Simulation summary

Within B3LYP+SOC, barium aluminate (BaAl2O4) (P6_322) is found to have a volume of 15.3 Å^3/atom. Measurements on it find a volume of 14.88 Å³/atom (diffraction). HfTiO4 (P21) was studied in r²SCAN, where its formation energy per atom equals -3.52 eV atom⁻¹. Experiment gives HfTiO4 (orthorhombic alpha-PbO2 type, disordered, Pbcn) a formation enthalpy of -2034 kJ/mol, or -3.513 eV/atom (powder, 298 K, oxide-melt solution calorimetry with tabulated oxide enthalpies). Within GGA-PBEsol, Hf3CoNi2Al3 (P-62m) is found to have a near-Fermi-level density of states (DOS, window half-width ≈ 0.4 eV) of 0.644 states/eV per atom and a highest Gamma-point phonon wavenumber of the calculated cell of 340.6 cm^-1. Within r²SCAN, TbCuS2 (P2_1/c) is found to have a volume of 18.6 Å^3/atom. In experiments on it, the volume is 18.56 Å³/atom (diffraction). Within r²SCAN, calcium titanate (CaTiO3) (R-3) is found to have an electron DOS mass mde of 11 m0, an effective conduction band density of states (300 K) of 8.6e+20 cm⁻³, an energy separation between the two lowest conduction bands of 0.06 eV, a hole effective mass mh* of 3.0 m0, a density of states effective mass of holes of 13 m0 and a valence-band effective DOS at 300 K of 1.2e+21 cm⁻³. Within r²SCAN, melt-quenched amorphous Zr0.68Ta0.22Al0.1O2.06 (remark: a learned potential made the glass) is found to have a zero-frequency dielectric constant of 21.071. ScHf2Zr (Imm2) was studied in r²SCAN, where its single-crystal elastic constant C11 equals 174 GPa, its single-crystal elastic constant C12 equals 55.3 GPa, its single-crystal elastic constant C13 equals 49.7 GPa, its single-crystal elastic constant C22 equals 170 GPa, its single-crystal elastic constant C23 equals 52.3 GPa and its single-crystal elastic constant C33 equals 174 GPa. K2MgWO2(PO4)2 (P4_12_12) was studied in r²SCAN, where its average Bader charge of K equals 0.89 e, its average Bader charge of Mg equals 1.78 e, its average Bader charge of W equals 3.16 e, its average Bader charge of P equals 3.88 e and its average Bader charge of O equals -1.45 e. Within r2SCAN with spin–orbit coupling, KAgPdF6 (P312) is found to have a spin-orbit-induced spin splitting in the valence band of 40 meV and a spin splitting of the conduction band of 17 meV. PbInSbBr6 (P-31c) was studied in r2SCAN+rVV10, where its magnitude of the Br quadrupole coupling constant equals 152 MHz and its highest zero-field quadrupole resonance frequency of the Br nuclei equals 87.8 MHz. The (001) face of scheelite-type yttrium orthovanadate (I4_1/a) (top layer 2 O, then YV, from the bulk band edges) was studied in r²SCAN, where its surface EA equals 4.40 eV. Within r²SCAN, Y2PtAs2 (P63/mmc) is found to have a density of 7.80 g/cm^3, a decomposition energy ΔEd (compound minus competing phases) of 34 meV atom⁻¹, an energy of cohesion of 5.45 eV atom⁻¹ and an electronic density of states at the Fermi level N(EF) of 0.19 per eV per atom.